Reported measurements

Q: What cell volume V has been measured for Sr2MgSi2O7 (P-421m, Z = 2, 293 K, diffraction)?
A: 331.4 Å³.

Task: give the experimental result for Tl3BO3 (P63/m, 14 atoms per cell, diffraction).
Answer: cell volume V 281.2 Å³

Task: give the experimental result for Al3Ni2 (D5_13 type, P-3m1, Z = 1).
Answer: cell volume V 69.26 Å³

Q: What cell volume V has been measured for Ba3NiNb2O9 (P-3m1, 15 atoms per cell, 2 K, neutron powder diffraction)?
A: 202.6 Å³.

Q: What cell volume V has been measured for CaP2O6 (Cc, 144 atoms per cell, 273 K, diffraction)?
A: 1841 Å³.

Task: give the experimental result for Mg2Tl (Fe2P type, P-62m, 9 atoms per cell, powder, Guinier X-ray diffraction).
Answer: cell volume V 208.2 Å³

Task: give the experimental result for CePtIn (P-62m, Z = 3).
Answer: cell volume V 206.3 Å³

Task: give the experimental result for TePb (Fm-3m, 8 atoms per cell, diffraction).
Answer: cell volume V 271.2 Å³